First-principles data

We ran PBEsol on cubic MgScCu₂ [Fm-3m, #225] ((111) plane strained biaxially by -2%) and found that its minimum optical phonon frequency ω_min at the Γ point (imaginary modes negative) is 92.91 1/cm.
We ran r2SCAN on scheelite LaNbO₄ and found that its splitting of the top two valence bands is 0.00 eV.
When the (110) cubic ZrAgZn₂ surface [Fm-3m, #225] (11.3 Å thick) is calculated with TM (remark: doubtful: it includes the strain energy of another functional's geometry), the E_surf is 1.75 J/m2.
We ran r2SCAN on orthorhombic MoRhP [Pnma, #62] and found that its Mo 4d orbital occupancy per atom is 5.4, its normalized first moment of the occupied Mo 4d projected density of states about EF is -2.90 eV, its Rh 4d orbital occupancy per atom is 8.1, its normalized first moment of the occupied Rh 4d projected density of states about EF is -3.89 eV, its P 3p orbital occupancy per atom is 3.4 and its normalized first moment of the occupied P 3p projected density of states about EF is -5.79 eV.
We ran PBEsol on hexagonal Sc₂SbBi [P6₃/mmc, #194] (4 GPa) and found that its minimum optical phonon frequency ω_min at the Γ point (imaginary modes negative) is 63.18 1/cm.
We ran r2SCAN on orthorhombic SrAg₂Zn [Pnma, #62] and found that its Re εr at 633 nm wavelength is -12 and its absorptive part ε2 of the complex permittivity for 633 nm light is 15.
When the F-C pair (F_O–C_Al) in alpha-Al₂O₃ [R-3c, #167] is calculated with HSE06 (remark: C_Al–F_O(-4) can rearrange into a lower defect; C_Al–F_O(-4) has rearranged away from the named sites; C_Al–F_O(-4) may not be converged; C_Al–F_O can rearrange into a lower defect; the host may rearrange around C_Al(-3)), the complex binding energy for (C_Al–F_O)⁻⁴ from C_Al⁻³ + F_O⁻¹ (> 0 is attractive) is 5.60 eV.
We ran MS-B86bl on Ti₂GaN MAX phase and found that its formation energy is -1.19 eV/atom.
We ran r2SCAN on orthorhombic AgCrF₇ [Pnma, #62] and found that its density of states effective mass for electrons is 18 m₀, its effective density of states at the conduction band edge at 300 K is 2e+21 cm^-3, its separation between the lowest conduction band and the next one of the same spin is 0.00 eV, its hole effective mass mp* is 9.7 m₀, its hole density-of-states effective mass is 18 m₀ and its effective density of states for holes at T = 300 K is 1.8e+21 cm^-3.
We ran r2SCAN on TiFe4Cu [F-43m] and found that its m(Ti) is -1.11 μB, its m(Fe) is 2.60 μB and its m(Cu) is 0.06 μB.
We ran r2SCAN on Cs3Ta(O2)4 [I-42m] and found that its C11 is 65.1 GPa, its C12 is 22.7 GPa, its C13 is 15.9 GPa, its C33 is 43.7 GPa, its C44 is 8.7 GPa and its C66 is 9.0 GPa.
When cubic LaYbZn₂ [Fm-3m, #225] is calculated with r2SCAN, the L* is 80, the a* is 2, the yellowness (b*) is -9 and the C*ab is 9.
When Pt(111) (Fm-3m) on top of RbDyS₂(10-14) (R-3m) is calculated with r²SCAN+rVV10 (remark: this method failed a lab check: work of separation), the work of separation per unit area is 1.41 J/m2.
We ran r2SCAN on orthorhombic CeCr₂IO₈ [Cmmm, #65] and found that its N_5d(EF) of Ce in states/(eV·Ce atom) is 0.047, its N_4f(EF) of Ce in states/(eV·Ce atom) is 0.13, its N_3d(EF) of Cr in states/(eV·Cr atom) is 0.13, its N_5p(EF) of I in states/(eV·I atom) is 0.010 and its N_2p(EF) of O in states/(eV·O atom) is 0.13.
When paraguanajuatite (Bi₂Se₃) (-3% strain applied along the [0001] axis) is calculated with HSEsol, the computed band gap is 0.55 eV. Measurements on unstrained Bi2Se3 (tetradymite, R-3m) find a band gap of 0.27 eV (298 K).
When monoclinic Sr₂TiO₄ [P2₁/c, #14] is calculated with r2SCAN, the highest polar LO phonon frequency is 859 1/cm.
We ran r2SCAN on tetragonal LuCo₂Ge₂ [I4/mmm, #139] and found that its reflectance at a wavelength of 450 nm is 45 %, its reflectance at a wavelength of 550 nm is 42 %, its reflectance at a wavelength of 633 nm is 47 % and its reflectance at a wavelength of 650 nm is 48 %.
We ran r2SCAN on the (100) tetragonal LiLaMg₂ surface [P4/nmm, #129] and found that its E_surf is 0.85 J/m2.
We ran PBEsol on L12 ThRh₃ and found that its unit-cell parameter a is 4.071 Å. As measured, it has a = 4.173 Å (diffraction).
When MgCrRh6 [P4/mmm] is calculated with r2SCAN, the logarithmic volume derivative of the magnetic moment is 1.45 and the modulus of hydrostatic compression is 214 GPa.
We ran r2SCAN on trigonal InGaAlN₃ [P3m1, #156] (5 GPa) and found that its relative volume change is -2.670 %.
When orthorhombic BaCu(CO₃)F₂ [Pbcm, #57] is calculated with r2SCAN, the E_above_hull is 0.0 meV per atom, the atomization energy per atom is 5.30 eV/atom and the density is 4.98 g/cm³.
When ScZr2Ru3 [P-3m1] is calculated with r2SCAN, the C_abs/V of a small sphere in water (400–700 nm) is 11 μm²/μm³ and the C_abs/V of a small sphere in water (700–1350 nm) is 5.0 μm²/μm³.
When holes in tetragonal Ba₂CaIn₂O₆ [I4/mmm, #139] is calculated with HSE06 with spin–orbit coupling, the thermoelectric power at 600 K and a carrier density of 1e+18 cm⁻³ is 618 μV/K, the thermoelectric power at 600 K and a carrier density of 1e+19 cm⁻³ is 421 μV/K, the thermoelectric power at 600 K and a carrier density of 1e+20 cm⁻³ is 228 μV/K and the thermoelectric power at 600 K and a carrier density of 1e+21 cm⁻³ is 71 μV/K.
We ran r2SCAN on Sc3AgO [I4/mcm] and found that its main component Vzz of the EFG tensor at Ag is 0.01 ×10²¹ V/m², its main component Vzz of the EFG tensor at O is 0.35 ×10²¹ V/m², its EFG asymmetry (O) is 0.00, its magnitude of the O quadrupole coupling constant is 0.218 MHz and its highest ν_NQR(O) is 0.065 MHz.
We ran r2SCAN on monoclinic Ti₈MoBi₂ [C2/m, #12] and found that its B0 is 99 GPa.
We ran r²SCAN with spin–orbit coupling on Cu2HgIn2S5 [Cm] (remark: The undoped crystal's own electrons and holes change the coefficient by 10 μV/K or more up to 10¹⁹ per cm³ at 300 K, up to 10²⁰ at 600 K and up to 10²⁰ at 900 K, and the second set's often at heavier doping and lower temperature too. Those values, of which some even have their sign reversed, hang on the gap, and on giving electrons and holes the same relaxation time. r2SCAN can close a real gap) and found that its undoped electrical conductivity over relaxation time at 300 K is 0.78 ×10¹⁸ per Ω m s, its undoped electrical conductivity over relaxation time at 600 K is 2.0 ×10¹⁸ per Ω m s and its undoped electrical conductivity over relaxation time at 900 K is 3.5 ×10¹⁸ per Ω m s.
When monoclinic La₂AuSn [P2₁/m, #11] is calculated with r2SCAN, the N_5d(EF) of La in states/(eV·La atom) is 1.18, the N_4f(EF) of La in states/(eV·La atom) is 0.097, the N_5d(EF) of Au in states/(eV·Au atom) is 0.074, the N_5s(EF) of Sn in states/(eV·Sn atom) is 0.016 and the N_5p(EF) of Sn in states/(eV·Sn atom) is 0.32.
We ran r²SCAN+rVV10 shifted to the HSE06 gap on triclinic ScPSe₃S [P-1, #2] and found that its 589 nm index of refraction with vibration direction nearly normal to (001) is 2.68, its index of refraction at 589 nm along a principal axis tilted 6° from b is 2.93 and its refractive index at 589 nm for light polarized almost perpendicular to the bc plane is 3.16.
When orthorhombic K₃(CO₃)₂ [Pnnm, #58] is calculated with r2SCAN, the net magnetization is 0.09 μB per atom.
When monoclinic La₂YCuO₅ [P2₁/m, #11] is calculated with r2SCAN, the V/N is 16.1 Å^3/atom.
When a native Rb interstitial (Rbᵢ) in cubic Rb₂PtCl₆ [Fm-3m, #225] is calculated with r²SCAN+rVV10 with HSE06 band edges (remark: further charges may be stable), the zero-phonon line for hole capture in charge state 0 is 2.33 eV, the relaxation energy E_rel (hole capture, initial charge 0) is 0.70 eV, the avg. phonon energy (h⁺ capture at q = 0) is 31 meV, the lower bound to the Huang-Rhys S factor for hole capture at a centre in charge state 0 is 22.9, the classical barrier ΔEb for non-radiative hole capture in the 0 charge state is 0.94 eV and the emission peak energy for radiative hole capture in charge state 0 is 1.63 eV.